First-principles data

| compound | space group | case | method | remark | result | measured |
|---|---|---|---|---|---|---|
| KAgTa2Si4O14 | P21 | - | DFT-r2SCAN | - | magnetization M 0.00 Bohr magnetons per atom | - |
| rhombohedral Lu6NpO12 | R-3 | - | DFT-r2SCAN | - | electron effective mass for density of states calculations 24 m_0; Nc at 300 K 3e+21 cm⁻³; splitting between the lowest CB and the next like-spin CB 0.00 eV; spin splitting between the conduction band edges 0.08 eV; density-of-states mass md* for holes 18 m_0; Nv at 300 K 2e+21 cm⁻³ | - |
| triclinic SbCl2F5 | P-1 | - | r2SCAN+rVV10 | - | formation energy relative to the convex hull 40 meV per atom; cohesive energy 3.07 eV atom⁻¹; density ρ 3.07 g/cm3; E_form (SOC) -1.835 eV atom⁻¹ | - |
| calcite calcium carbonate | - | - | BLYP | - | shear modulus (isotropic average) 32.1 GPa; isotropic Young's modulus 83.7 GPa; orientation-averaged Poisson's ratio 0.304; elastic stiffness c11 142 GPa; elastic stiffness c12 53.4 GPa; elastic stiffness c13 48.6 GPa | shear modulus = 32 GPa (calcite, 298 K, polycrystalline average), Young's modulus = 84 GPa (calcite, polycrystal, quasi-isotropic average), Poisson's ratio = 0.314 (calcite, 298 K, Hill average from measured single-crystal stiffnesses, ultrasonic pulse), C11 = 144 GPa (calcite), C12 = 53.9 GPa (calcite), C13 = 53.5 GPa (Brillouin spectroscopy) |
| Fe3Co | Cmcm | - | DFT-r2SCAN | - | bare Drude plasma energy 6.13 eV; smallest principal Drude plasma energy ħω_p 5.95 eV; lowest bulk plasmon energy 7.06 eV; quasi-static Q_LSPR (−ε1/ε2) at 633 nm 0.07; absorptance averaged over the solar spectrum in the opaque limit 38 %; T_vis of a 10 nm film 23 % | - |
| orthorhombic TlBaF5 | P212121 | - | evGW0 from r2SCAN | - | Eg^dir (evGW₀) 6.01 eV | - |
| monoclinic Ag2Hf(BO3)2 | C2/m | electrons as charge carriers | HSE06 with spin–orbit coupling | - | max. power factor/τ (T = 300 K) 2.8 ×10¹⁰ W/(m K² s); max. power factor/τ (T = 600 K) 7.8 ×10¹⁰ W/(m K² s); max. power factor/τ (T = 900 K) 14 ×10¹⁰ W/(m K² s) | - |
| chalcopyrite AgInS2 | I-42d | - | HSEsol | - | theoretical band gap 1.40 eV | band gap = 1.9 eV (chalcopyrite) |
| Sr2Li2STeF2 | P4mm | - | DFT (LDA) | - | enthalpy of formation -2.56 eV atom⁻¹ | - |
| monoclinic SnGe2SeTe2 | Cm | - | HSE06@PBE | - | theoretical band gap 0.62 eV | - |
| tetragonal CaCuZn6 | P4/mmm | - | DFT-r2SCAN | - | imaginary dielectric function ε2 (interband only) at 3 eV 4.0; imaginary dielectric function ε2 (interband only) at 5 eV 3.6 | - |
| monoclinic Nd2CoPtO6 | P21/c | - | r2SCAN+U | - | average Bader charge of Nd 2.22 e; average Bader charge of Co 1.41 e; average Bader charge of Pt 1.50 e; average Bader charge of O -1.23 e | - |
| rhombohedral Ca3Ni7B2 | R-3m | electrons as charge carriers | r2SCAN with spin–orbit coupling | The undoped crystal's own electrons and holes change the coefficient by 10 μV/K or more up to 10²¹ per cm³ at 300 K, up to 10²¹ at 600 K and up to 10²¹ at 900 K, and the second set's often at heavier doping and lower temperature too. Those values hang on the overlap, and on giving electrons and holes the same relaxation time. r2SCAN can close a real gap. HSE06 gives these bands no gap | Seebeck coefficient α for a doping density of 1e+18/cm³ at 300 K -20 uV/K; Seebeck coefficient α for a doping density of 1e+19/cm³ at 300 K -20 uV/K; Seebeck coefficient α for a doping density of 1e+20/cm³ at 300 K -21 uV/K; Seebeck coefficient α for a doping density of 1e+21/cm³ at 300 K -27 uV/K | - |
| triclinic Mo2TcSe4 | P-1 | - | DFT-r2SCAN | - | average Bader charge of Mo 0.99 e; average Bader charge of Tc 0.46 e; average Bader charge of Se -0.61 e | - |
| orthorhombic germanium(II) sulfide | Pnma | nitrogen replacing sulfur (NS) | r2SCAN+rVV10 with HSE06 band edges | - | zero-phonon line for electron capture in charge state 0 1.42 eV; relaxation energy E_rel (electron capture, initial charge 0) 0.21 eV; average phonon energy for electron capture in charge state 0 37 meV; lower-bound estimate of the Huang–Rhys parameter S for electron trapping in charge state 0 5.7; classical CC-diagram barrier to nonradiative electron trapping by a defect of charge 0 1.77 eV; PL peak position for radiative electron capture by the 0 charge state 1.22 eV | - |
| tetragonal Al2SbP | P-4m2 | - | r2SCAN with spin–orbit coupling | The undoped crystal's own electrons and holes change the coefficient by 10 μV/K or more up to 10¹⁸ per cm³ at 900 K, and the second set's often at heavier doping and lower temperature too. Those values hang on the gap, and on giving electrons and holes the same relaxation time. r2SCAN usually makes a gap too narrow. HSE06 gives these bands a gap of 1.05 eV | intrinsic S at 600 K -145 uV/K; intrinsic S at 900 K -93 uV/K | - |
| orthorhombic TlEuPS4 | Pnma | - | DFT-HSE06 | - | theoretical band gap 1.61 eV | - |
| BaSrO2 | P-6m2 | +2% uniaxial strain along [11-20] | PET-MAD-S 1.6 (machine-learned potential) | - | strain energy Es 1.888 meV per atom; uniaxial normal stress (compression negative) 1.647 GPa | - |
| monoclinic Sr3P3N7 | P2/c | - | DFT-r2SCAN | - | shear modulus 55.1 GPa; E 140 GPa; lateral contraction ratio ν 0.27; density ρ 4.29 g/cm3; bulk modulus under hydrostatic loading 101 GPa; universal anisotropy index (5G_V/GR + KV/KR − 6) 1.7 | - |
| orthorhombic Ti2Pd3 | Cmcm | - | DFT-r2SCAN | - | bulk modulus B 171 GPa | - |
| monoclinic La3SbO3 | C2/m | - | DFT-r2SCAN | - | hole effective mass along [010] 0.14 m_0; m* of holes at 11° from the c-axis 4.2 m_0; effective hole mass along a direction tilted 11° from the normal to the b–c plane 10 m_0 | - |
| monoclinic BeZnCd4Se6 | Cm | - | DFT-r2SCAN | - | electron effective mass m* 0.13 m_0 | - |
| hexagonal UIrGa | P-62m | - | DFT-r2SCAN | - | number of electrons in occupied 6d states per U atom 2.8; occupied U 6d band center relative to the Fermi level -3.13 eV; number of electrons in occupied 5f states per U atom 2.9; occupied U 5f band center relative to the Fermi level -0.96 eV; number of electrons in occupied 5d states per Ir atom 7.8; occupied Ir 5d band center relative to the Fermi level -3.22 eV | - |
| tetragonal Ge2TeSe | P4/mmm | -1% [110] uniaxial strain | HSEsol | - | theoretical band gap 0.00 eV | - |